Computed values

r2SCAN+rVV10 predicts that Eu2Br5 (P21/m) (remark: the magnetic order is undecided) has a maximum on-site magnetic moment of 6.53 μB, a magnetisation μ0M of 0.69 T, a Fermi-level spin polarization magnitude of 100 % and a ferromagnetic stabilization energy relative to the lowest competing magnetic order of 1 meV per magnetic atom.
r2SCAN with HSE06 band edges gives a N-on-O antisite in SrC2O2N2 (R3c) (18b position, fractional coordinates 0.14, 0.43, 0.81) a zero-phonon line energy E_ZPL for capture of an electron by the defect with charge 0 of 2.95 eV, a reorganization energy for electron capture by the q = 0 defect of 1.19 eV, an average phonon energy ⟨ħω⟩ for electron trapping at a defect of charge 0 of 94 meV, a classical CC-diagram barrier to nonradiative electron trapping by a defect of charge 0 of 0.65 eV, a luminescence peak if a centre of charge 0 captures an electron radiatively of 1.76 eV and a FWHM at 300 K of the luminescence from electron capture by a centre of charge 0 of 0.81 eV.
r2SCAN meta-GGA gives YBi3O6 (R-3) a 11 component of the elastic stiffness tensor in Voigt notation of 94.0 GPa, a 12 component of the elastic stiffness tensor in Voigt notation of 19.2 GPa, a 13 component of the elastic stiffness tensor in Voigt notation of 39.8 GPa, a 33 component of the elastic stiffness tensor in Voigt notation of 102 GPa, a 44 component of the elastic stiffness tensor in Voigt notation of 33.0 GPa and a 14 component of the elastic stiffness tensor in Voigt notation of 0.2 GPa.
r2SCAN meta-GGA predicts that Ag4Ga3 (R-3) has a V/N of 17 Å³/atom.
r2SCAN+U+rVV10 predicts that CdMn2UO6 (P1) has a mass density of 6.90 g/cc.
r2SCAN+rVV10 predicts that Fm-3m Mg2Si(110) on I-42d AgInTe2(110) has a work per unit area to separate the interface into two free surfaces of 1.30 J/m2, a minimum distance across the interface d_min of 2.49 Å and an interface dipole of -0.48 eV.
r2SCAN meta-GGA gives Ni4B3 on Ge(111) an interfacial energy of 0.92 J/m2.
r2SCAN meta-GGA predicts that Pd2PtGe3 (Pnma) has a total magnetic moment per atom of 0.0 μB per atom.
r2SCAN meta-GGA gives K2Te2O5 (P21/c) (temp. 300 K) a third-order anharmonic force in classically sampled thermal configurations as a percent of the harmonic force of 18, a percent of heat-carrying phonon scattering due to four-phonon processes of 10 and a percentage of lattice thermal conductivity from wave-like tunnelling of 30.
optB86b-vdW gives Ta4RhCu (Cmmm) a density of states N(E) averaged over approximately EF ± 0.2 eV of 1.013 states/eV per atom.
r2SCAN meta-GGA predicts that MnPd7 (Cmmm) (remark: metallic, and in good metals electrons carry most of the heat) has a bulk-to-shear modulus ratio of 2.82, a vl of 4.79 km/s, a sound velocity vT (shear mode) of 2.35 km/s, a mean sound speed of 2.64 km/s, a characteristic Debye temperature Θ of 320 K and an amorphous limit of the lattice thermal conductivity of 0.87 W/(m·K).
r2SCAN meta-GGA gives SrRh2O4 (I41) an energy above the convex hull of 152 meV per atom, a cohesive energy Ec of 4.88 eV per atom and a mass density of 6.47 g/cc.
HSE06 hybrid DFT predicts that Lu6Ge4O17 (P2/c) has a total magnetic moment per atom of 0.0 μB per atom.
As measured, YTiO3 (Pnma) has a bulk modulus of 163 GPa (GdFeO3-type perovskite, isothermal, from high-pressure compression). revPBE+D3 gives perovskite YTiO3 (Pnma) a K0 of 189 GPa.
r2SCAN+rVV10 with HSE06 band edges predicts that a PbSe(110) (Fm-3m)/InAs(110) (F-43m) stack has a barrier height for holes going from PbSe to InAs of 0.101 eV.
r2SCAN+rVV10 gives RuAl2(001) (Fddd) covered by BaZnOS(010) (Cmcm) a work per unit area to separate the interface into two free surfaces of 0.97 J/m2, a minimum distance across the interface d_min of 2.42 Å and an interface dipole of -1.05 eV.
r2SCAN meta-GGA gives a (110)-oriented surface of TiCo2As (Fm-3m) a surface energy γ of 1.2 J/m2.
When Sc5Pb3 (P63/mcm) is measured, the formation enthalpy is -490.4 kJ/mol (high-temperature direct synthesis calorimetry). r2SCAN+rVV10 gives Sc5Pb3 (P63/mcm) a heat of formation of -0.6 eV per atom.
r2SCAN meta-GGA predicts that BaB2S3O13 (Pnma) (temp. 300 K) has a median group velocity vg of the heat carriers in the direction of maximum thermal conductivity of 1.8 km/s.
r2SCAN meta-GGA gives Mg6SnO8 (Fm-3m) (temp. 300 K) a third-order anharmonic force in classically sampled thermal configurations as a percent of the harmonic force of 14, a percent of heat-carrying phonon scattering due to four-phonon processes of 4 and a percentage of lattice thermal conductivity from wave-like tunnelling of 6.
r2SCAN+rVV10 with HSE06 band edges predicts that In7AlAs8 (F-43m) has a p-type Fermi-level pinning energy relative to the valence band maximum of -0.44 eV and an n-type doping limit (E_CBM − EF) of -0.96 eV.
r2SCAN meta-GGA gives Mn5GaS8 (F-43m) a 11 component of the elastic stiffness tensor in Voigt notation of 83.1 GPa, a 12 component of the elastic stiffness tensor in Voigt notation of 71.7 GPa and a 44 component of the elastic stiffness tensor in Voigt notation of 39.5 GPa.
PBEsol+DMFT at 600 K with a fixed double counting predicts that L21 Fe2TiGa (double counting: fixed, bands: pbesol, kelvin: 600) has a minimum of the magnetic-ion character at the VBM and at the CBM (DMFT, 0 if gapless or if the gap is set by a wide band) of 0.00 % and a mean persistent Fe moment (DMFT) of 0.59 μB.
r2SCAN with HSE06 band edges gives an Y5Si3 contact on CdSe(10-10) (remark: this method failed its lab check) a Schottky barrier Φn of -0.30 eV and a Schottky barrier Φp of 1.72 eV.